Be3 Cd4 O12 Si3 Te1 in P-43n by DFT-HSE06 -> theoretical electronic band gap 4.25 eV
Ca2Cu3O5 in Immm by DFT-HSE06 -> theoretical electronic band gap 2.59 eV
SnGeSi8 in R3m by v2-sregTM (remark: doubtful: the gap is so narrow that the bands may be crossed or inverted) -> theoretical electronic band gap 0.07 eV
Pb2 Se6 Sn3 Zn1 in C2/m, on the lattice of Pb2CdSn3Se6 by r²SCAN0 -> theoretical electronic band gap 1.35 eV
Hg1 S2 Sn1(11-20) in P-3m1, 10.9 Å film by DFT-PBEsol -> theoretical electronic band gap 0.00 eV
zircon-type YAsO4 in I41/amd by GW (G0W0@r²SCAN) -> theoretical electronic band gap 7.19 eV
La3 Pu1 S4 in C2/m by DFT-HSE06 -> theoretical electronic band gap 0.00 eV
La2 Mg1 O6 Si1 in I4/m, +1.2% biaxial strain in the (001) plane by DFT-HSE06 -> theoretical electronic band gap 5.09 eV
zircon-type ScPO4 in I41/amd by DFT-HSE06 -> theoretical electronic band gap 6.70 eV; vs measured: optical gap 7.0 eV (single crystal, excitonic)
S6 V2 W1 in R-3 by DFT-HSE06 -> theoretical electronic band gap 0.00 eV
Cu2 Fe1 Ga1 S4 in I-42m by DFT-HSE06 -> theoretical electronic band gap 1.35 eV
O1 Sr1 in P4/nmm by DFT-HSE06 -> theoretical electronic band gap 5.00 eV; vs measured: O1 Sr1 (Fm-3m): band gap 5.8 eV
Au1 Ga1 Zr1 in P63mc by rSCAN -> theoretical electronic band gap 0.00 eV
As2 Cd1 Mg1 P2 Sn2 in P1 by revPBE0 -> theoretical electronic band gap 1.84 eV
Ca1 Nb2 O6 in C2/m, +0.5% biaxial strain in the (001) plane by DFT-HSE06 -> theoretical electronic band gap 5.34 eV
Nb6 W1 in I4/mmm by optB88-vdW -> theoretical electronic band gap 0.00 eV
Al1 P1 Se1 Zn1 in R3m by DFT-HSE06 -> theoretical electronic band gap 2.89 eV
GeO2 in Cc by DFT-HSE06 -> theoretical electronic band gap 5.55 eV; vs measured: GeO2 (amorphous): optical gap 5.6 eV (absorption edge, fused glass)
F2 O1 V1 in I4cm by PBE0 -> theoretical electronic band gap 4.78 eV
CsMnRhAs2 in I-4m2 by DFT-HSE06 -> theoretical electronic band gap 0.00 eV
CsPbBSe3 in P63/mmc by DFT-HSE06 -> theoretical electronic band gap 0.97 eV
F5 Fr2 Tl3 in C2/m by DFT-r2SCAN -> theoretical electronic band gap 3.05 eV
Ir1 Ni1 Sn2 Sr1 in P4/nmm by DFT-r2SCAN -> theoretical electronic band gap 0.00 eV
Se5 Sn3 Te1 in R3 by HSE06+D3(BJ) -> theoretical electronic band gap 0.94 eV